Simulation summary

MoOs2Ir2 (R-3m); LDA; density: 20.38 g/cm³; states at Fermi level: 0.82 per eV per atom
SrCa2Al (P4mm); LDA; energy of formation: -0.09 eV/atom
LiAg2PbF8 (P1); r2SCAN shifted to the HSE06 gap; computed onset above band gap: 0.01 eV; onset of direct absorption at 10 per μm: 1.30 eV; direct absorption at 589 nm: 0.94 per μm; efficiency of an ideal solar cell 0.5 μm thick by direct absorption: 30.9 %
AgCoF5 (C2/c); r2SCAN+U; field gradient Vzz (Ag): -16.0 ×10²¹ V/m²; field gradient's asymmetry (Ag): 0.17; field gradient Vzz (Co): 18.8 ×10²¹ V/m²; field gradient's asymmetry (Co): 0.01; quadrupole coupling size (Co): 191 MHz; highest NQR line (Co): 40.9 MHz
TiNiGa/Ge (110) stack; r2SCAN with HSE06 band edges (remark: this method failed its lab check); electron barrier: 0.42 eV; hole barrier: 0.23 eV
(110) Mg5HfAg4 surface (P4/mmm), slab thickness = 6.7 Å; PET-OMAD-S (machine-learned potential); surface energy: 1.00 J/m2
Sn4Ge4SeS7 (P21); r2SCAN; mean hole mass within the layers in r2SCAN: 0.26 mₑ
GdRu2GeSi (I4mm); PBEsol; density of states within about 0.2 eV of the Fermi level: 0.562 states/eV per atom; spin polarisation near the Fermi level: -8.73 %; largest spin moment on one atom: 6.807 μB
CrVO4 (P21); r2SCAN+U shifted to the HSE06 gap; refractive index at 589 nm (along b): 2.91; refractive index at 589 nm (at 7° from c): 2.92; refractive index at 589 nm (nearly perpendicular to the bc plane): 3.42
Li2CuPS4 (I-42m); HSE06; computed band gap: 2.87 eV
HfSe3, sheet; PBEsol; ionization energy: 5.18 eV
(111) spinel CuIn5S8 surface, outermost layer In, subsurface Cu and, on the other side, outermost layer In, subsurface 4 S; r2SCAN; mean surface energy: 0.56 J/m²; mean tensile surface stress averaged over directions: 0.0 N/m
Ba2Mg5Zn12 (R-3m); r2SCAN; interband ε2 (0.5 eV): 141; interband ε2 (0.75 eV): 91; interband ε2 (1 eV): 67; interband ε2 (1.25 eV): 47; interband ε2 (1.5 eV): 38; interband ε2 (2 eV): 20
Hf6ON (R-3); r2SCAN; elastic constant (C11): 268 GPa; elastic constant (C12): 109 GPa; elastic constant (C13): 101 GPa; elastic constant (C33): 277 GPa; elastic constant (C44): 102 GPa; elastic constant (C14): -12.9 GPa
NiPSe4 (C2/m); r2SCAN+rVV10; resistivity times mean free path along worst axis: 41.6 ×10⁻¹⁶ Ω m²
Mn7FeO10Cl3 (Fm-3m); r2SCAN+U; bulk over shear modulus: 2.42; longitudinal sound speed: 7.13 km/s; transverse sound speed: 3.68 km/s; mean sound speed: 4.12 km/s; Debye temperature: 515 K; minimum lattice thermal conductivity: 1.4 W/(m K)
chalcopyrite CuAlSe2; rev-vdW-DF2; energy of formation: -0.64 eV/atom
C11H11FO2 (P21); r2SCAN+rVV10; electron mass (along a): 5.4 m_e; electron mass (along b): 5.6 m_e
(11-20) HgZn2S2Se surface (R3m), slab thickness = 3.9 Å; LDA; computed band gap: 2.58 eV
V2O3 (Iba2); r2SCAN+U; bulk modulus: 213 GPa; vs observed: V2O3 (R-3c): bulk modulus 175 GPa (powder, X-ray diffraction under hydrostatic compression)
C14H8Cl4N2OS (P-1); r2SCAN+rVV10; energy of formation: -0.11 eV/atom
VPd6Ga (P4/mmm); r2SCAN (remark: metallic, and in good metals electrons carry most of the heat); bulk over shear modulus: 2.86; longitudinal sound speed: 4.95 km/s; transverse sound speed: 2.42 km/s; mean sound speed: 2.71 km/s; Debye temperature: 331 K; minimum lattice thermal conductivity: 0.91 W/(m K)
Ag2CdSiSe3S (Cm); r2SCAN and r2SCAN+rVV10 (remark: signs depend on the cell's orientation); electrons' part of the Pockels coefficient (r51): 1.15 pm/V; electrons' part of the Pockels coefficient (r13): 1.20 pm/V; electrons' part of the Pockels coefficient (r23): -1.30 pm/V; electrons' part of the Pockels coefficient (r42): -1.30 pm/V; electrons' part of the Pockels coefficient (r11): 1.33 pm/V; electrons' part of the Pockels coefficient (r31): 1.11 pm/V
Sr2CoTaO6 (C2/m); r2SCAN+U; mean Bader basin volume (Sr): 15.2 Å³; mean Bader basin volume (Co): 7.0 Å³; mean Bader basin volume (Ta): 8.7 Å³; mean Bader basin volume (O): 11.9 Å³